Calculated properties

With r2SCAN+rVV10, we obtain for KO$_8$Os$_2$ (P$\bar{1}$) a calculated energy gap of 0.0 eV.
With DFT (r2SCAN), we obtain for Be$_2$CuNi$_3$ (P4/mmm) a mean Ni Bader volume of 13.9 Å3, a mean Cu Bader volume of 10.9 Å3 and a mean Be Bader volume of 2.0 Å3.
With hybrid DFT (HSE06), we obtain for CNSi$_2$Ti$_4$ (P$\bar{3}$m1) (remark: without LO-TO splitting) a highest phonon wavenumber at q = 0 (without LO–TO splitting) of 672 cm^-1.
Calculations on ordered Sr$_{2.5}$Ca$_{1.5}$NiS$_6$ (R32) with B1WC yield a calculated energy gap of 1.2 eV.
Calculations on La8InBi5 (I-4) with r2SCAN+rVV10 yield an orbital-resolved DOS at E$_F$ for La 5d (eV⁻¹ per La atom) of 1.07, an orbital-resolved DOS at E$_F$ for La 4f (eV⁻¹ per La atom) of 0.10, an orbital-resolved DOS at E$_F$ for In 5s (eV⁻¹ per In atom) of 0.009, an orbital-resolved DOS at E$_F$ for In 5p (eV⁻¹ per In atom) of 0.30, an orbital-resolved DOS at E$_F$ for Bi 6s (eV⁻¹ per Bi atom) of 0.009 and an orbital-resolved DOS at E$_F$ for Bi 6p (eV⁻¹ per Bi atom) of 0.13.
Calculations on K2Mo2O5(C2O4)2·2H2O (P21/c) with r2SCAN+U and r2SCAN+U+rVV10 yield a static k value of 6.
Calculations on a $\mathrm{S_{Si}}$ center in ordered Ge$_{0.5}$Si$_{0.5}$S$_2$ (I$\bar{4}$) with r2SCAN with HSE06 band edges yield a spectral width of the emission at T = 300 K (e⁻ capture, initial q = +1) of 0.43 eV.
Calculations on Ag$_2$BaIn$_4$Pt (R$\bar{3}$m) with DFT (r2SCAN) yield a mean atoms-in-molecules (AIM) charge on Ba of 1.25 e, a mean atoms-in-molecules (AIM) charge on Pt of -1.17 e, a mean atoms-in-molecules (AIM) charge on Ag of -0.46 e and a mean atoms-in-molecules (AIM) charge on In of 0.21 e.
With r2SCAN+U, we obtain for InO$_6$TaV (C2/c) an E above hull of 55 meV per atom, a density of 7.11 g/cm^3 and a heat of formation with spin-orbit effects included of -2.585 eV/atom.
With DFT (r2SCAN), we obtain for Hf$_2$NTi (Immm) an E$_f$ of -1.0 eV/atom.
Calculations on As$_4$BaPdTi$_2$ (P$\bar{1}$) with DFT (r2SCAN) yield a density of 6.23 g/cm^3, an E$_{hull}$ (compound itself excluded from the hull) of 46 meV per atom and a Fermi-level density of states of 0.43 per eV per atom.
Calculations on BaScO3 (Pm-3m) with DFT (r2SCAN) yield a G of 50.1 GPa, a modulus of elasticity in tension of 133 GPa, a Poisson's ratio of 0.33, a density of 5.25 g/cm^3, a K of 127 GPa and a universal elastic anisotropy index of 0.86.
Calculations on Ca3Pt (Cmcm) with r2SCAN+rVV10 yield an orbital-resolved DOS at E$_F$ for Ca 3d (eV⁻¹ per Ca atom) of 0.32 and an orbital-resolved DOS at E$_F$ for Pt 5d (eV⁻¹ per Pt atom) of 0.066.
Calculations on a neutral V vacancy in VAu (P4/nmm) (32-atom cell, V-rich) with r2SCAN+rVV10 yield a formation enthalpy of 1.5 eV.
With r2SCAN with HSE06 band edges, we obtain for Sr vacancy in SrZr(PO4)2 (P-1) a number of unpaired electrons in the +2 charge state of 0.00, a number of unpaired electrons in the 0 charge state of 0.00, a number of unpaired electrons in the -1 charge state of 1 and a number of unpaired electrons in the -2 charge state of 0.00.
With DFT (r2SCAN), we obtain for Ba$_4$N$_4$Zr (P$\bar{1}$) a mean atoms-in-molecules (AIM) charge on Ba of 1.30 e, a mean atoms-in-molecules (AIM) charge on Zr of 2.10 e and a mean atoms-in-molecules (AIM) charge on N of -1.83 e.
Calculations on Sr$_3$GeO(010) contacted by PdCoO$_2$(01$\bar{1}$5) with r2SCAN+rVV10 with HSE06 band edges (remark: this method failed a lab check: a barrier's change between two metals on one substrate) yield a Schottky barrier to the conduction band of 0.898 eV and a Schottky barrier to the valence band of -0.241 eV.
With DFT (r2SCAN), we obtain for the (1 0 0) surface plane of Pd$_{16}$S$_7$ (I$\bar{4}$3m) (outermost layer a half layer of Pd, subsurface 2 Pd and 2 S) a work function of 4.7 eV.
With r2SCAN+rVV10, we obtain for CsKNbS$_2$Se (P$\bar{1}$) a nearest-neighbour Nb–S distance of 2.26 angstrom, a nearest-neighbour Nb–Se distance of 2.41 angstrom, a nearest-neighbour K–S distance of 3.23 angstrom and a nearest-neighbour Cs–S distance of 3.53 angstrom.
Calculations on CaPt2B2C (I4/mmm) with DFT (r2SCAN) yield an EFG asymmetry parameter η at the C site of 0.00.
Calculations on In$_5$K$_7$O$_{16}$Sb$_4$ (P2) with hybrid DFT (HSE06) yield a calculated minimum direct band gap of 1.170 eV.
With rMS-RPBEl, we obtain for the (0 1 0) surface plane of Cu$_4$Pt$_7$ (P$\bar{1}$) (13.8 Å slab) a calculated energy gap of 0.0 eV.
Calculations on LaAl2Si2 (P-3m1) with DFT (r2SCAN) yield a K$_0$ of 77 GPa.
Calculations on titanium hopping between interstitial positions in β-gallia (q=+2) with CCSD(T) embedded in RPA+ (remark: In r2SCAN a form with the displaced host atom further from the guest, or the host further rearranged, lies up to 0.2 eV below the lowest compact form; In r2SCAN, at the highest saddle, a mostly filled level lies 0.21 eV above the host's conduction edge, so with that method's gap the defect may not hold this charge there; The program warned of excitonic_instability at the lowest form or on the highest hop, so an electronic state may not be the lowest; At the highest saddle the closed shell isn't the lowest electronic state; HSE06's gap at that k-point is only 0.41 eV in one structure, and the RPA is unsure at small gaps; HSE06's own value at that k-point differs by 0.38 eV from that with the cell's usual sampling, so the defect's levels disperse or its state differs; The program warned of excitonic_instability and gap_may_close; this method missed its lab check) yield a migration energy barrier in the [0 0 1] direction of 1.49 eV.
Calculations on GaIn$_6$Zn (Amm2) with DFT (r2SCAN) yield a mean Zn Bader volume of 19.3 Å3, a mean In Bader volume of 25.2 Å3 and a mean Ga Bader volume of 21.7 Å3.
Calculations on Br$_6$Na$_2$RbU (R3) with r2SCAN+U yield a mean Rb Bader volume of 29.6 Å3, a mean Na Bader volume of 10.0 Å3, a mean U Bader volume of 23.6 Å3 and a mean Br Bader volume of 45.0 Å3.
With DFT (r2SCAN), we obtain for the (0 0 1) surface plane of Ag$_2$Pd$_5$ (C2/c) (3.6 Å slab) an average DOS within approximately ±0.2 eV of the Fermi level of 1.412 states/eV per atom.
Calculations on Ca$_2$Ni$_3$P$_4$Ru (P$\bar{4}$m2) with DFT (r2SCAN) yield a mean Ca Bader volume of 12.0 Å3, a mean Ni Bader volume of 12.3 Å3, a mean Ru Bader volume of 17.1 Å3 and a mean P Bader volume of 17.1 Å3.
With r2SCAN+rVV10, we obtain for P4/mmm SrNb4O6(001) on P42/nmc HfO2(001) (remark: this method failed a lab check: work of separation) an interfacial work of separation of 1.05 J/m².
With DFT (r2SCAN), we obtain for Cu2Rh4Y2B (I4/mmm) a magnitude of the Cu quadrupole coupling constant of 5.86 MHz, a highest ν$_{NQR}$(Cu) of 2.93 MHz, a V$_{zz}$(B) of 1.07 ×10²¹ V/m², an EFG asymmetry parameter η at the B site of 0.00, a magnitude of the B quadrupole coupling constant of 1.05 MHz and a highest ν$_{NQR}$(B) of 0.524 MHz.
With r2SCAN+rVV10, we obtain for Re2Te3S (P-1) a S 3p orbital occupancy per atom of 4.3 and a S 3p-band center vs. VBM (occupied states) of -4.84 eV.
Calculations on Ba$_3$O$_9$SrTa$_2$ (P$\bar{3}$m1) with SevenNet-0 (machine-learned potential) yield an atomic volume of 16 Å3/atom. In the lab, Ba3O9SrTa2 (P63/mmc) shows a volume of 16.34 Å³/atom (diffraction).